DFT results

Calculations on FeOF (Pmn21, orthorhombic) with r2SCAN+U yield an elastic shear modulus of 62.4 GPa, an elastic modulus of 165 GPa, a Poisson's ratio σ of 0.32, a ρ of 4.55 g/cm^3, a modulus of hydrostatic compression of 150 GPa and an A^U of 1.0. When FeOF (rutile, P42/mnm) is measured, the density is 4.55 g/cm³ (single crystal, X-ray density, X-ray cell).
With r2SCAN, we obtain for Na2YBiTe3Se (Pm) (-1% biaxial strain in the (010) plane) a cell volume per atom of 30.5 Å^3/atom.
With r2SCAN+rVV10, we obtain for Rb2Ac2PaS6 (C2/m) a saturation magnetisation μ_0M_s of 0.031 T.
Calculations on CrO3 (Pnma, orthorhombic) with r2SCAN+rVV10 yield a mean Cr Bader volume of 7.2 Å³ and a mean O Bader volume of 15.7 Å³.
With strained cells' levels (r2SCAN, without spin-orbit coupling), we obtain for ScBa6LiTe4S6 (P-3, trigonal) (temperature: 600, bands: hse06, carriers: electrons, doping: 19) a deformation potential constant E1 for electrons of 3.4 eV.
With PBEsol, we obtain for AlAgZr (P-6m2, hexagonal) (-1.5% uniaxial strain along [0001]) a minimum optical phonon frequency ω_min at the Γ point (imaginary modes negative) of 108.9 cm^-1.
Calculations on Ag2ZnGeTe4 (I-4) (temperature: 300, bands: hse06, doping: 19) with r2SCAN's bands fitted to HSE06's (with spin-orbit coupling) yield a bandgap of the input band structure (HSE06 with spin-orbit coupling, negative if the bands overlap) of 0.86 eV.
Calculations on In2LaSb (P4/mmm, tetragonal) with r2SCAN+rVV10 yield a heat of formation of -0.69 eV/atom.
Calculations on Mn3Cr2SbP6O24 (P1, triclinic) with HSE06 yield a max abs(m) in Mn atomic spheres of 4.16 μ_B and a max abs(m) in Cr atomic spheres of 2.52 μ_B.
With SCAN+rVV10, we obtain for K2RbFrOCl2 (I4mm, tetragonal) a cell volume per atom of 31.6 Å^3/atom.
With r2SCAN, we obtain for IrGe (P63/mmc, hexagonal) a cell volume per atom of 16.2 Å^3/atom. As measured, IrGe (Pnma) has a volume of 15.37 Å³/atom (diffraction).
With r2SCAN, we obtain for MoCoNi2Al2 (I4/mmm) (remark: doubtful) a cell volume per atom of 12.1 Å^3/atom.
Calculations on CuPd9Mo2 (P4/mmm, tetragonal) with r2SCAN yield a molybdenum electric field gradient (Vzz) of -1.63 ×10²¹ V/m², a molybdenum electric field gradient (EFG) asymmetry parameter of 0.00, a magnitude of e²qQ/h at the Mo site of 0.866 MHz, a highest nuclear quadrupole resonance frequency of molybdenum of 0.260 MHz, a copper electric field gradient (Vzz) of 1.59 ×10²¹ V/m² and a copper electric field gradient (EFG) asymmetry parameter of 0.00.
Calculations on NiPd2Sc3 (P4/mmm, tetragonal) (-1% uniaxial strain along [110]) with r2SCAN yield a mean transverse normal strain of 0.335 %.
Calculations on ScCa2TlBr8 (P2/m, monoclinic) with r2SCAN+rVV10 yield a thallium electric field gradient (Vzz) of 8.85 ×10²¹ V/m², a thallium electric field gradient (EFG) asymmetry parameter of 0.66, a calcium electric field gradient (Vzz) of -0.95 ×10²¹ V/m², a calcium electric field gradient (EFG) asymmetry parameter of 0.84, a magnitude of e²qQ/h at the Ca site of 0.933 MHz and a highest nuclear quadrupole resonance frequency of calcium of 0.185 MHz.
With r2SCAN with HSE06 band edges, we obtain for substitutional S on the F site (S_{F}) in cubic CaF2 (in the growth that favours it most) (remark: further charges may be stable) an E_f(q = +3, EF = E_VBM) of -4.79 eV, an E_f(q = +2, EF = E_VBM) of -2.55 eV, an E_f(q = +1, EF = E_VBM) of 0.04 eV, an E_f(q = 0, EF = E_VBM) of 3.68 eV and an E_f(q = -1, EF = E_VBM) of 8.51 eV.